Calculated properties

YAlC (Cmcm) by r²SCAN + spin-orbit coupling (remark: The undoped crystal's own electrons and holes change the coefficient by 10 μV/K or more up to 10²¹ per cm³ at 300 K, up to 10²¹ at 600 K and up to 10²¹ at 900 K, and the second set's often at heavier doping and lower temperature too. Those values, of which some even have their sign reversed, hang on the overlap, and on giving electrons and holes the same relaxation time. r2SCAN can close a real gap. HSE06 gives these bands no gap) => S (undoped, 300 K) -9 μV/K, S (undoped, 600 K) -15 μV/K, S (undoped, 900 K) -17 μV/K
In₂Zr₄CO (P3̄m1) by r²SCAN => bare plasma frequency ω_pl 2.89 eV, root mean square (RMS) electron velocity on the Fermi surface 3.40 ×10⁵ m/s, ρ·λ 22.7 ×10⁻¹⁶ Ω m², ω_p,min 2.02 eV, maximum plasma frequency 3.24 eV, resistivity–mean free path product along the best axis 18.1 ×10⁻¹⁶ Ω m²
Re₂AlO₆ (P4₂/mnm) by r²SCAN => volume per atom 10.0 A^3/atom
Mn₃ZnO₁₀ (P1) by HSE => ion-clamped dielectric constant 4.22, optical refractive index 2.06, linear birefringence 0.738, electronic zero-frequency reflectivity R(0) 0.119, electronic part of the polarisability (α_el) 22.0 Å³ per formula unit
In₄Ba₅Te₄S₇ (Imm2) by vdW-DF-cx => volume per atom 30.9 A^3/atom; vs measured: volume 31.43 Å³/atom (293 K, diffraction)
LuSrO₄ (Cm) by GGA-PBEsol => E_form -2.37 eV per atom
Ga₃BiS₂Te₄ (R3m) by HSE06+D3(BJ) => calculated bandgap energy 0.00 eV
Pt₂IrLa₄ (C2/m) by r²SCAN => G 15.1 GPa, modulus of elasticity 40.5 GPa, Poisson's ratio ν 0.34, density 9.02 g/cc
C11b NbSi₂, (001) facet, slab: large by RPBE => energy of oxygen adsorption with the revised Perdew–Burke–Ernzerhof (RPBE) functional 0.02 eV
Rb₂TeF₄Br₂ (I4/mmm) by GGA-PBEsol (remark: doubtful) => m_e* 0.53 m0
Ga₂BaBr₆ (R3) by r²SCAN+rVV10 shifted to the HSE06 gap => n(0) 1.87, ion-clamped dielectric constant 3.49, n at 589 nm 1.92, birefringence Δn at long wavelengths 0.012, Δn(589 nm) 0.001, Abbe number 23
ScMg3Zr3 (P63/m) by r²SCAN => ⟨q_Bader⟩(Sc) 1.10 e, ⟨q_Bader⟩(Mg) 1.02 e, ⟨q_Bader⟩(Zr) -1.39 e
Li2SrI4 (C2/m) by GGA-PBEsol => hole conductivity effective mass (directional harmonic mean) 0.845 m0, isotropic shear modulus μ (Hill approximation) 4.15 GPa, VRH Young's modulus 11.09 GPa, Poisson's ratio ν_H in the Hill approximation 0.337, longitudinal acoustic velocity (polycrystalline average) 2.095 km/s
NiLa₅Ge₂ (Pbam) by r²SCAN => bare plasma frequency ω_pl 1.75 eV, root mean square (RMS) electron velocity on the Fermi surface 2.62 ×10⁵ m/s, ρ·λ 44.3 ×10⁻¹⁶ Ω m², ω_p,min 1.07 eV, maximum plasma frequency 2.62 eV, resistivity–mean free path product along the best axis 21.2 ×10⁻¹⁶ Ω m²
Sr3LaCr2O8 (Amm2) by r²SCAN+U => hole mass along the b-axis 1.8 m0, m_h* (∥ a) 1.8 m0
VYO₃ (P6₃cm) by r²SCAN+U => mean Y Bader volume 11.9 Å3, mean V Bader volume 9.3 Å3, mean O Bader volume 13.9 Å3